DFT results

[r2SCAN+U] Sr2Ni(BO3)2 (C2/m, no. 12): volume = 11.3 Å³ per atom
[r2SCAN] Cd3Mg2Se3Te2 (R3m, no. 160), pressure: 4 GPa: volume = 22.8 Å³ per atom
[r2SCAN] Ga2In2P3As (Cmm2, no. 35), ordered variant in P1: volume = 23.5 Å³ per atom
[r2SCAN] SrCaCu4 (Immm, no. 71): volume = 20.7 Å³ per atom
[r2SCAN+rVV10] GaSBr7 (Pc, no. 7): volume = 32.4 Å³ per atom
[r2SCAN] La3RhAl (C2/m): volume = 28.9 Å³ per atom
[r2SCAN] La3RuSb (Pm-3m): volume = 31.8 Å³ per atom
[r2SCAN] lutetium metaphosphate (LuP3O9) (Cc, no. 9): volume = 14.3 Å³ per atom; vs measured: LuP3O9 (R-3): volume 14.67 Å³/atom (100 K, diffraction)
[r2SCAN] Ca2Pd4AuGa3 (P-4m2, no. 115): volume = 18.9 Å³ per atom
[SCAN+rVV10] LuScIn2N4 (R-3m, no. 166): volume = 12.4 Å³ per atom
[r2SCAN+rVV10] La3YBi5 (P63/mcm): volume = 31.3 Å³ per atom
[revTPSS] ScZr4Pd5Pt10 (P4/m, no. 83): volume = 15.8 Å³ per atom
[r2SCAN] Ti2TaCu6 (P6/mmm, no. 191), pressure: 1.5 GPa: volume = 13.1 Å³ per atom
[LAK] PdAl2 (Fm-3m, no. 225): volume = 17.6 Å³ per atom
[r2SCAN] SrTh2Zr6N9 (C2/m): volume = 13.6 Å³ per atom
[SCAN] Hg2TeS (P4/mmm, no. 123): volume = 24.2 Å³ per atom
[r2SCAN] Ti2InAl (P4/mmm): volume = 17.5 Å³ per atom
[r2SCAN0] BaSnS2 (P2_1/c, no. 14): volume = 29.4 Å³ per atom; vs measured: volume 28.57 Å³/atom (diffraction)
[r2SCAN] Zr2Ni2As3 (C2/m, no. 12): volume = 16.7 Å³ per atom
[r2SCAN+D3(BJ)] beta1-Cu3Al, ε_[111] = +1.5%, uniaxial: volume = 11.9 Å³ per atom
[LDA] Sc2SbSe (C2/m, no. 12): volume = 21.4 Å³ per atom
[r2SCAN+U] Ni3ZrO5 (P-1, no. 2): volume = 10.4 Å³ per atom
[PET-OMat-S (machine-learned potential)] La4Zn4Mg3In (Pm, no. 6): volume = 25.6 Å³ per atom
[r2SCAN] TaVO4 (Pmc2_1, no. 26): volume = 12.2 Å³ per atom
[r2SCAN+rVV10] NiSnSe4 (C2/m, no. 12): volume = 22.0 Å³ per atom
[r2SCAN+rVV10] Cs2RbBi2 (C2/c): volume = 49.1 Å³ per atom
[HSE06] BaMg2O3 (Immm, no. 71): volume = 13.2 Å³ per atom
[r2SCAN] CaAgRuF6 (P4_2nm, no. 102): volume = 15.1 Å³ per atom
[MACE-MPA-0 (machine-learned potential)] Ir4Sb3AsTe4 (P1, no. 1): volume = 22.1 Å³ per atom
[r2SCAN] Ti2MnGa (P4/mmm, no. 123): volume = 14.2 Å³ per atom
[r2SCAN+rVV10] Ba3Sr2Au4Zn2 (P-3m1, no. 164): volume = 32.5 Å³ per atom
[r2SCAN] TaNbMoP3 (Cm): volume = 15.4 Å³ per atom